First-principles data

## WV2O6 (P42/mnm)
r2SCAN+rVV10 results
magnetization M: 0.00 μB per atom

## Cr2Se2S (C2/m)
HSE results
calculated E_g: 0.68 eV

## GaInN2 (R-3m), biaxial ε_∥ = -3%, (0001) plane
PBE+D3 results
calculated minimum direct energy gap: 0.772 eV
experiment: In0.5Ga0.5N (alloy, wurtzite, P63mc): band gap 1.75 eV (film, 295 K, optical absorption)

## MoTi2CN2 (P3m1)
PET-OMat-S (machine-learned potential) results
min. optical phonon freq. at Γ (imag. as negative): 92.32 cm-1

## InPd (Pm-3m)
GGA-PBEsol results
electronic density of states near the Fermi level (within about 0.2 eV): 0.351 states/eV per atom
average v_F: 10.36 10⁵ m/s
Drude plasma energy ħω_p averaged over directions: 7.790 eV
directionally averaged resistivity–mean free path product: 8.887 10⁻¹⁶ Ω m²

## GaInSe2, ultrathin sheet, in-plane ε_xx = ε_yy = +1.5%
LAK results
calculated E_g: 1.57 eV

## LiBC2O4F2 (Cmcm)
r²SCAN results
calculated density: 2.11 g/cm³
energy relative to competing phases: 81 meV/atom
E_coh: 5.63 eV atom⁻¹

## wurtzite BeTe
LDA (VWN) results
remark: doubtful
electron effective mass m*: 0.36 m₀